DFT results

r²SCAN run on Mg1 Pd1 Sn1 in F-43m finished: mean atomic volume = 20.8 A^3/atom
HSE06 run on Li2CuTaSe4 in Pma2 finished: calculated Eg (direct) = 2.95 eV
MACE-MPA-0 (machine-learned potential) run on BaSnTi2O6 in Pmm2 (remark: without LO-TO splitting) finished: highest Γ-point phonon frequency = 809 cm-1
PET-OMat-S+D3(BJ) (machine-learned potential) run on 2H-silicon carbide in P63mc, biaxial ε∥ = -0.75%, (10-10) plane (remark: without LO-TO splitting) finished: highest Γ-point phonon frequency = 851 cm-1 [observed: unstrained SiC (3C (zinc blende), F-43m): highest zone-centre phonon 797.5 cm⁻¹ (292 K, FTIR reflectance)]
r²SCAN run on B1 Ba2 C3 N3 in R3m finished: ρ_calc = 3.60 g/cm³, energy above the lowest-energy combination of other phases = 359 meV atom⁻¹, cohesive energy of the solid = 5.74 eV atom⁻¹
r²SCAN run on double perovskite LiBa2IO6 finished: ΔEf = -2.05 eV atom⁻¹
r²SCAN run on B2 Be6 O9 in P21 finished: magnetization M = 0.00 μ_B/atom
r²SCAN run on Au2 Bi1 Sn2 in P63/mmc finished: ΔEf = -0.06 eV atom⁻¹